{"formula": "AlN", "sg": "Fm-3m, cubic", "xc": "HSE06", "HSE06 maximum zone-center phonon frequency without the non-analytical term correction [1/cm]": 473, "HSE06 integrated intensity of the strongest infrared band [km/mol per formula unit]": 2816, "volume-normalized sum of all IR mode intensities calculated with HSE06 [km/mol per Å³]": 172.05, "HSE06-calculated ratio of the strongest infrared line's strength to the summed strength of all lines [%]": 100, "position of the strongest IR peak (HSE06) [1/cm]": 473, "lab value": "AlN (F-43m): highest zone-centre phonon 646 cm⁻¹ (film, infrared spectroscopic ellipsometry)"}